DFT results

Within r2SCAN meta-GGA, EuHg3 (P63/mmc) is found to have a cell volume per atom of 25.9 Å^3/atom. Nb5Cr (No. 65) was studied in r2SCAN meta-GGA, where its cell volume per atom equals 17.0 Å^3/atom. Within LAK, In3S (No. 166) is found to have a cell volume per atom of 28.4 Å^3/atom. Within r2SCAN+rVV10, Ba2GeTe2Se2 (No. 62) is found to have a cell volume per atom of 34.2 Å^3/atom. Experimentally, Ba2GeTe2Se2 (P21/m) has a volume of 33.13 Å³/atom (diffraction). Within HSE06+D3(BJ), C5H10CdN4O4S2 (No. 19) (4 GPa) is found to have a cell volume per atom of 9.5 Å^3/atom. HfCrMn (Imma) was studied in r2SCAN meta-GGA, where its cell volume per atom equals 15.8 Å^3/atom. Within PET-OMat-S (machine-learned potential), Co3AgCu4In4 (P3m1) is found to have a cell volume per atom of 15.3 Å^3/atom. Within r2SCAN meta-GGA, Ni2RhPd (No. 139) is found to have a cell volume per atom of 12.7 Å^3/atom. Heusler Co2MnGa (under biaxial strain of +1% in the (111) plane) was studied in DFT (PBEsol), where its cell volume per atom equals 11.3 Å^3/atom. SrAg3SF (No. 129) was studied in r2SCAN meta-GGA, where its cell volume per atom equals 18.3 Å^3/atom. LiTl2MnCl5 (Cmc21) was studied in r2SCAN+U+rVV10, where its cell volume per atom equals 25.3 Å^3/atom. C10H4Cl2N4Te4 (No. 14) was studied in r2SCAN+D3(BJ), where its cell volume per atom equals 15.8 Å^3/atom. Within r2SCAN meta-GGA, B19 MoRh (Pmma) is found to have a cell volume per atom of 14.5 Å^3/atom. RuPtAg (No. 129) was studied in r2SCAN meta-GGA, where its cell volume per atom equals 15.2 Å^3/atom. Sc6CoSe2 (No. 189) was studied in SevenNet-0 (machine-learned potential), where its cell volume per atom equals 19.6 Å^3/atom. Within r2SCAN meta-GGA, Mg4Ag4Bi3Sb (No. 107) is found to have a cell volume per atom of 23.2 Å^3/atom.